crystal & space group & system & theory & result & observed \\
\hline
HfZr$_5$N$_5$ & C2/m & interstitial Fe atom & PBEsol & binding energy of one added Fe atom -2.78 eV; volume that one added Fe atom takes up 9.9 Å³; change of the cell's net moment with one Fe atom added 0.00 μB & - \\
GaNb4Se8 & F-43m & compare: mixture & PBEsol & volume in PBEsol 21.41 Å³ per atom; formation energy in PBEsol -0.843 eV per atom; largest moment on an atom in PBEsol 0.00 μB & volume 21.76 Å³/atom (diffraction) \\
FrBrCl & I4/mmm & - & r²SCAN+rVV10 & nearest neighbours (Br–Br) 2.45 Å; nearest neighbours (Br–Cl) 2.82 Å; nearest neighbours (Fr–Cl) 3.46 Å & - \\
Hf$_3$Mn$_2$Ga$_6$ & Pmmn & - & r2SCAN & net moment 0.0 μB/atom & - \\